Calculated properties

According to SevenNet-0 (machine-learned potential), TaWMoP3 (P3m1, no. 156) has a bulk modulus B_0 of 221 GPa.
According to PET-MAD-S 1.6 (machine-learned potential), TiPtAl2 (P3m1, no. 156) has a bulk modulus B_0 of 126 GPa.
At the PBEsol level, wurtzite magnesium selenide shows a bulk modulus B_0 of 48 GPa. As measured, MgSe (Fm-3m) has a bulk modulus of 62.8 GPa (powder, energy-dispersive X-ray diffraction under pressure).
At the r2SCAN level, Y2Pt (Pnma, no. 62) shows a bulk modulus B_0 of 74 GPa.
According to PET-OMAD-S (machine-learned potential), CdCl2 (cadmium chloride) (Pnnm, no. 58) has a bulk modulus B_0 of 35 GPa.
At the PET-OMAD-S (machine-learned potential) level, AlB2-type scandium diboride shows a bulk modulus B_0 of 178 GPa. As measured, it has a bulk modulus of 196 GPa (powder, high-pressure X-ray diffraction).
According to PET-OMAD-S (machine-learned potential), RuOsSi2 (P4/mmm) has a bulk modulus B_0 of 266 GPa.
According to LDA, sphalerite zinc telluride has a bulk modulus B_0 of 56 GPa. As measured, it has a bulk modulus of 51 GPa (cubic ZnS type, mean cation polyhedral modulus, equals crystal's by symmetry).
At the PBE level, Sc2TiB5 (Cmcm) shows a bulk modulus B_0 of 196 GPa.
At the r2SCAN level, NbNiGa (Cmcm, no. 63) shows a bulk modulus B_0 of 191 GPa.
At the r2SCAN level, Mg4VO5 (R-3m, no. 166) shows a bulk modulus B_0 of 171 GPa.
At the PET-OMAD-S (machine-learned potential) level, AlB2-type lutetium diboride shows a bulk modulus B_0 of 178 GPa.
According to PBE, Sn5Si3 (P-43m, no. 215) has a bulk modulus B_0 of 49 GPa.
At the r2SCAN level, LiNi4CuSi2 (P4/mmm, no. 123) shows a bulk modulus B_0 of 189 GPa.
According to PBEsol, TiSiC2 (R3m) has a bulk modulus B_0 of 190 GPa.
At the PET-OMat-S+D3(BJ) (machine-learned potential) level, K2Na2H4Se3S (Cm, no. 8) shows a bulk modulus B_0 of 15 GPa.